Computed values

r2SCAN+U+rVV10 predicts that Cs2KMn2Br7 in I4/mmm, #139 has a Mn–Br nearest-neighbor distance of 2.64 angstrom, a Cs–Br nearest-neighbor distance of 3.60 angstrom and a K–Br nearest-neighbor distance of 3.67 angstrom.
r2SCAN + SOC gives SrPbBr4 in P2/m, #10 a SOC-induced valence-band spin splitting of 0.00 meV, a spin-splitting coefficient αVB of 0.00 eV Å, a conduction-band spin splitting of 0.00 meV and a CB spin-splitting coefficient α of 0.00 eV Å.
DFT (r2SCAN) predicts that NbVSi in Pnma has a shear modulus of 125 GPa, a Young's modulus E of 312 GPa, a Poisson ratio (ν) of 0.25, a mass per unit volume of 6.50 g/cc, a bulk modulus of elasticity of 207 GPa and an elastic anisotropy index Aᵁ of 0.50.
DFT (r2SCAN) gives Nb2RuPdSn2(101) surface in I-42d, #122 (half a layer of NbSn termination above Pd) a computed Eg,surf of 0.00 eV.
DFT (r2SCAN) gives Cu3NiCr8S16 in R3m a mass per unit volume of 4.12 g/cc, a decomposition energy (negative if stable) of 2 meV atom⁻¹, an E_coh of 4.16 eV per atom and a DOS(EF) of 0.36 per eV per atom.
DFT (r2SCAN) gives the 193Ir Mössbauer spectrum of IrPd8Pt2 in C2/m, #12 an Ir Mössbauer isomer shift with respect to iridium metal of 0.01 mm/s.
DFT (r2SCAN) gives Li4GeO4 in Cmcm, #63 (remark: without LO-TO splitting) a highest optical phonon frequency at Γ of 764 cm^-1. As measured, it has a highest zone-centre phonon of 762.1 cm⁻¹ (powder, Raman at room temperature).
r2SCAN shifted to the HSE06 gap predicts that Ca2AcSbO6 in Pc, #7 has an index of refraction at 589 nm almost perpendicular to the ab-plane of 1.91, a nb(589 nm) of 1.92 and a refractive index at 589 nm for light polarized at 7° to a of 1.93.
r2SCAN+rVV10 shifted to the HSE06 gap gives Ba3ZrS5 in I4/mcm, #140 a computed absorption onset relative to the band gap of 0.52 eV, a direct absorption edge (α = 10 μm⁻¹) of 3.26 eV, a direct contribution to the absorption coefficient at 589 nm of 0.00 per μm and an ideal solar conversion efficiency of a 0.5 micron thick PV cell without phonon-assisted absorption of 6.2 %.
DFT (r2SCAN) predicts that Nb7Ru6B8(21-30) surface in P6/m, #175 (Nb (out of Nb3B2) termination above Ru, half a layer of Nb4B4, B, Ru, Ru, Nb2B2 (out of Nb3B2) and Ru) has a surface formation energy of 3.5 J/m^2.
mBEEF predicts that Cu5Si in R32, #155 has an average volume per atom of 11 Å³/atom.
DFT (r2SCAN) gives Ca6N3H2Br in P-3m1, #164 an electron effective mass for density of states calculations of 2.2 m_e, a conduction band effective density of states Nc at 300 K of 8.3e+19 cm⁻³, a gap to the next-higher conduction band of 0.18 eV, an effective mass of holes of 7.3 m_e, a hole DOS mass mdh of 27 m_e and a VB effective density of states at 300 K of 3.5e+21 cm⁻³.